KNaPrTaO5 in P4/nmm (temp. 300 K) was studied in r2SCAN, where its median mean free path of heat-carrying phonons equals 28 nm, its median group velocity vg of the heat carriers equals 2.3 km/s and its median lifetime of heat-carrying phonons equals 11 ps. LaCoSn3 in I4mm was studied in r2SCAN, where its L* equals 78, its a* value equals 2, its color parameter b* equals 3 and its chroma C* equals 4. Si on the As site in AlB3P3As in Pm (substituted fraction x = 1/8) was studied in PET-OMAD-S (machine-learned potential), where its substitutional energy equals 0.6 eV. Pb3(BO3)2 in P-1 was studied in r2SCAN, where its magnetic moment per atom equals 0.0 μB per atom. ZnCoRhO4 in Imma was studied in r2SCAN+U shifted to the HSE06 gap, where its calculated excess of the optical onset over the energy gap equals 0.39 eV, its threshold energy for direct absorption of 10 per micrometer equals 3.11 eV, its α_dir(589 nm) equals 0.00 per μm and its ideal solar cell efficiency η (thickness L = 0.5 μm, direct absorption) equals 5.3 %. Fe3(AsO4)2(O2)4 in P1 was studied in r2SCAN+U, where its formation enthalpy equals -0.9 eV per atom. Within r2SCAN, Ni5Ir in P-62m is found to have a magnetization of 0.80 T and a spin polarization at the Fermi level of -74 %. Within r2SCAN, the (0 1 0) facet of In2Ga2N3As in Cm (8.5 Å slab) is found to have a surface energy of 0.6 J/m^2. Within r2SCAN+rVV10 shifted to the HSE06 gap, C2H8NO2P in P21/c is found to have a threshold energy for direct absorption of 1 per micrometer of 7.17 eV, a calculated excess of the optical onset over the energy gap of 0.43 eV, a threshold energy for direct absorption of 10 per micrometer of 8.26 eV, an α_dir(589 nm) of 0.00 per μm and an ideal solar cell efficiency η (thickness L = 0.5 μm, direct absorption) of 0.0 %. Within HSE06, CuHg2GaTeS3 in Cm is found to have a hole conductivity effective mass (directional harmonic mean) of 0.228 m_0 and a CuHg2GaTe4–CuHg2GaS4 mixing energy (I-42m endmembers as reference) of 26.19 meV/atom. Within DD-RSH-CAM, Br vacancy in RbAuBr4 in P21/c (site 4e at 0.46 0.7 0.33) is found to have a transition level ε(0/+) measured from the VBM of 1.33 eV, a donor ionization energy (0/+) of 2.08 eV, an acceptor ionization energy (−/0) of 2.87 eV and a transition level ε(−/0) measured down from the CBM of 0.55 eV. Within r2SCAN+rVV10, Ga0.43Ge0.3Zn0.27Ox glass (remark: a learned potential made the glass) is found to have a Cahill minimum lattice thermal conductivity at 300 K of 0.96 W/mK, a Cahill minimum lattice thermal conductivity κ_min at high temperature of 1.1 W/mK, a longitudinal wave velocity of 5.05 km/s and a transverse sound velocity of 2.61 km/s. Mg2NiIr5B2 in P4/mbm was studied in r2SCAN, where its average Bader volume of Mg equals 5.0 Å³, its average Bader volume of Ni equals 9.9 Å³, its average Bader volume of Ir equals 18.8 Å³ and its average Bader volume of B equals 6.3 Å³. Within r2SCAN, BaAgZn2 in Cmcm is found to have an electric field gradient (EFG) Vzz at zinc nuclei of 3.94 ×10²¹ V/m², a quadrupole asymmetry parameter for zinc of 0.27, an absolute value of the nuclear quadrupole coupling constant of zinc of 11.6 MHz and a highest pure quadrupole resonance frequency of zinc of 3.44 MHz. Cr2B3 in Cmcm (+2.4% shear strain between [100] and [001]) was studied in r2SCAN, where its near-Fermi-level density of states (DOS, window half-width ≈ 0.2 eV) equals 0.583 states/eV per atom, its E_strain equals 3.284 meV/atom and its shear stress equals 5.678 GPa. Ca3NiIn3Ge2 in P-62m was studied in r2SCAN, where its bare intraband plasma frequency ħω_p equals 3.16 eV, its smallest principal value of unscreened ħω_p equals 3.00 eV, its lowest plasmon excitation energy equals 12.84 eV, its solar-weighted absorptance of an optically thick sample equals 45 %, its daylight transmittance of a 10 nm film equals 20 % and its spectral width of the hyperbolic regime equals 0.00 eV. Ba8PN3I4 in R-3m was studied in r2SCAN+rVV10, where its energy above the convex hull equals 38 meV/atom, its cohesive energy equals 3.97 eV per atom, its mass density equals 5.21 g cm⁻³ and its E_form (SOC) equals -1.367 eV per atom. Within r2SCAN, ZnPtF6 in R-3 is found to have a single-crystal elastic constant C11 of 66.7 GPa, a single-crystal elastic constant C12 of 10.6 GPa, a single-crystal elastic constant C13 of 39.4 GPa, a single-crystal elastic constant C33 of 93.1 GPa, a single-crystal elastic constant C44 of 44.0 GPa and a single-crystal elastic constant C14 of -19.0 GPa. CoBiS in Pmn21 was studied in TM, where its cell volume per atom equals 18 A^3/atom. Within r2SCAN+rVV10, C10H14Br2Ru in P-1 is found to have a cell volume per atom of 10 A^3/atom. Within PBEsol, Nb3W in Pm-3n is found to have a minimum optical phonon frequency ω_min at the Γ point (imaginary modes negative) of 102.7 cm-1. Within r2SCAN, MnAu6Sn in C2/m is found to have a shear modulus μ of 18.6 GPa, an E of 53.1 GPa, a Poisson's ratio (μ) of 0.43, a mass density of 15.7 g cm⁻³, an incompressibility K of 123 GPa and a universal anisotropy of 2.0. Within PBEsol, Al on the Cr site in CrWN2 in Cm (substituted fraction x = 1/8) is found to have a near-Fermi-level density of states (DOS, window half-width ≈ 0.4 eV) of 0.460 states/eV per atom, a near-EF spin polarization of -4.79 %, a total spin moment per cell of 2.863 μB and a maximum atom-resolved spin moment of 2.034 μB. orthorhombic GeS in Pnma was studied in r2SCAN+D3 (remark: D3 may have made this false), where its static dielectric constant equals 16. As measured, it has a static permittivity of 25.1 (along c).